Crystal, Symmetry, Case, Method, Remark, Calculated band gap [eV], lab value
monoclinic YAg2O4, "C2/c, monoclinic", -, HSE06, -, 1.6, -
SrCuO2, Cmcm, +2% uniaxial strain along [010], HISS, doubtful, 1.5, "SrCuO2 (Cmcm): optical gap 1.42 eV (roughly, for light polarised along the Cu–O chains, at 300 K, by optical absorption and photoreflectance, on a single crystal)"
orthorhombic MgTa2O6, "Pbcn, orthorhombic", -, HSE06, -, 5.8, MgTa2O6 (P42/mnm): band gap 4.28 eV (absorption edge in optical transmission)
AgCuZnTiSe4, I-4, -, HSE12, -, 2.0, -